DFT results

LDA predicts that alpha-Ti in P63/mmc has a volume of 16.2 Å³/atom. When it is measured, the volume is 17.64 Å³/atom (diffraction).